Simulation summary

1. Nb6Ni16Ge7 [Fm-3m]: r2SCAN mean Bader charge (Nb) 1.16 e, mean Bader charge (Ni) -0.38 e, mean Bader charge (Ge) -0.12 e
2. monoclinic Ta$_{2}$VO$_{6}$ [C2/m]: r2SCAN+U highest phonon frequency 898 cm-1, highest longitudinal phonon frequency at gamma 859 cm-1, mean phonon frequency 370 cm-1, Debye temperature of the mean phonon frequency 710 K, widest phonon gap 41 cm-1, zero point energy 68.8 meV/atom
3. wolframite-type MnMoO4 [P2/c], -2.25% biaxial strain in the (001) plane: MACE-MPA-0 (machine-learned potential) volume 11.8 Å³ per atom; vs experiment: unstrained MnMoO4 (C2/m): volume 14.23 Å³/atom (diffraction)
4. trigonal Ba$_{3}$YbNb$_{2}$O$_{9}$ [P-3m1]: r2SCAN site moments (Yb) 0.44 μB, site moments (Nb) -0.08 μB
5. CsCl-type RuAl: B3LYP isotropic shear modulus 92.4 GPa, isotropic Young's modulus 241 GPa, isotropic Poisson's ratio 0.305, elastic constant C11 314 GPa, elastic constant C12 153 GPa, elastic constant C13 153 GPa; vs experiment: shear modulus 106 GPa (polycrystal, experimental column of Table 8), Young's modulus 267 GPa (B2), Poisson's ratio 0.28 (polycrystal, experimental column of Table 8)
6. cubic Y$_{2}$O$_{3}$ [Ia-3], La$_{\mathrm{i}}$ migration, bixbyite, triply positive: HSE06 migration barrier (in all three dimensions) 1.86 eV
7. hexagonal TiB$_{2}$ [P6/mmm], fixed InB$_{2}$ cell: MGGAC reflectance at 589 nm 51.39 %, refractive index at 589 nm 2.854, extinction coefficient at 589 nm 2.938, refractive index at 193 nm 1.499, extinction coefficient at 193 nm 2.298
8. tetragonal Ca$_{4}$BiTe$_{2}$Br [I4/mmm], at a pressure of 0.5 GPa: PBEsol0 lowest optical phonon at the zone centre (negative if imaginary) 51.44 cm⁻¹
9. tetragonal CrCo$_{5}$Ga$_{4}$ [P4/mmm]: r2SCAN electrons per atom (filled shells, Cr 3d) 5.1, band centre from the Fermi level (filled shells, Cr 3d) -2.01 eV, electrons per atom (filled shells, Co 3d) 8.0, band centre from the Fermi level (filled shells, Co 3d) -1.87 eV, electrons per atom (filled shells, Ga 4s) 1.1, band centre from the Fermi level (filled shells, Ga 4s) -7.71 eV
10. tetragonal Sr$_{4}$AuZn$_{3}$ [P4/mmm]: r2SCAN density 5.36 g/cm³, energy above competing phases 55 meV/atom, cohesive energy 2.19 eV/atom, states at Fermi level 0.68 per eV per atom
11. Sr2CoTcO6 [P-1]: r2SCAN+U shifted to the HSE06 gap calculated onset above band gap 0.09 eV, onset of direct absorption at 10 per μm 1.50 eV, direct absorption at 589 nm 9.8 per μm, efficiency of an ideal solar cell 0.5 μm thick by direct absorption 28.8 %
12. hexagonal Zr$_{3}$CoNiIrAl$_{3}$ [P-6]: r2SCAN calculated band gap with spin-orbit coupling 0.00 eV
13. W [Im-3m]: r2SCAN+SOC volume 15.9 Å³ per atom; vs experiment: volume 15.85 Å³/atom (298 K, diffraction)
14. tetragonal MnPtAu$_{2}$ [I4/mmm]: r2SCAN mean Bader basin volume (Mn) 10.7 Å³, mean Bader basin volume (Pt) 17.9 Å³, mean Bader basin volume (Au) 18.4 Å³
15. hexagonal RbSnIO$_{6}$ [P6$_{3}$22], free holes: r2SCAN+SOC (remark: The holes are so heavy that they may hop rather than move in bands, which the calculation assumes) highest power factor over relaxation time (900 K) 4.0 ×10¹⁰ W/(m K² s)
16. tetragonal Lu$_{2}$FeGaC [P4/mmm]: HSE06 lowest optical phonon at the zone centre (negative if imaginary) 44.57 cm⁻¹
17. double perovskite La$_{2}$MgGeO$_{6}$, for T = 600 K: r2SCAN median free path (heat carriers) 1.2 nm, median speed (heat carriers) 2.5 km/s, median lifetime (heat carriers) 0.72 ps
18. ZnO(10-10) contacted by ScIn$_{3}$: r2SCAN interface energy -2.23 J/m²
19. wolframite-type ScNbO$_{4}$ [P2/c], (110) surface, slab thickness = 3.7 Å: HSE06 calculated band gap 5.00 eV; vs experiment: bulk ScNbO4 (monoclinic wolframite-type, P2/c): band gap 4.8 eV (powder, UV-vis diffuse reflectance)
20. cubic MnTiF$_{6}$ [Fm-3m], +2% [111] uniaxial strain: PBEsol (remark: doubtful: two programs disagree under PBEsol) lowest optical phonon at the zone centre (negative if imaginary) -26.37 cm⁻¹
21. monoclinic NaMo$_{3}$O$_{8}$ [C2/m]: r2SCAN+U electron density of states mass 2.5 m_e, effective density of conduction states at 300 K 1e+20 per cm³, distance to the next conduction band of its spin 0.25 eV, hole mass 5.4 m_e, hole density of states mass 8.8 m_e, effective density of valence states at 300 K 6.6e+20 per cm³
22. Mg2ZrTiN4 [P2/m]: r2SCAN shifted to the HSE06 gap calculated onset above band gap 1.07 eV, onset of direct absorption at 10 per μm 2.89 eV, direct absorption at 589 nm 0.35 per μm, efficiency of an ideal solar cell 0.5 μm thick by direct absorption 11.2 %
23. 4H-Ag [P6$_{3}$/mmc], -2.4% [11-20] uniaxial strain: EAM (force field) lowest optical phonon at the zone centre (negative if imaginary) 50.33 cm⁻¹
24. SeBr3 [Cm], at 1 GPa: sX-LDA calculated smallest direct gap 2.023 eV